Ba5Ir2O9 (barium iridium oxide) (P321), T = 600 K by r²SCAN → lattice thermal conductivity κ_L in the a direction 0.96 W m-1 K-1, b-direction phonon thermal conductivity k_ph 0.96 W m-1 K-1, lattice thermal conductivity along [001] 1.4 W m-1 K-1
Pt2Si (P-62m) by GGA-PBEsol → average volume per atom 14 Å³ per atom; vs experimental value: Pt2Si (I4/mmm): volume 15.49 Å³/atom (diffraction)